- zinc-blende beryllium sulphide: HSE06+D3 computed minimum direct band gap 6.85 eV, calculated density 2.47 g/cm3, E_hull (compound itself excluded from the hull) -1215 meV per atom; vs lab value: density = 2.36 g/cm³ (ZnS type)
- La6CoNi3 (P21/c): r²SCAN La–Co nearest-neighbor distance 2.62 Å, La–Ni nearest-neighbor distance 2.73 Å
- LaPd3Si (P4mm), pH: 7: a Pourbaix diagram (r2SCAN, with tabulated energies of ions and oxides) thermodynamic driving force for aqueous decomposition at pH 7 and a potential of 1.23 V 3.42 eV/atom, fraction of non-O, non-H atoms dissolved or released as gas at pH 7 and 1.23 V 40 %, volume of oxygen-bearing solid decomposition products relative to the original volume at 1.23 V and pH 7 0.8
- magnesium metastannate (R3c, rhombohedral), O monovacancy (V_O): r2SCAN with HSE06 band edges (remark: further charges may be stable) no-phonon line energy for hole trapping by the defect in charge state +1 2.59 eV, reorganization energy for hole capture by the q = +1 defect 1.07 eV, average phonon energy for hole capture in charge state +1 48 meV, S (Huang–Rhys, lower bound) for h⁺ capture at q = +1 22.4, classical barrier ΔE_b for non-radiative hole capture in the +1 charge state 0.54 eV, luminescence peak if a centre of charge +1 captures a hole radiatively 1.52 eV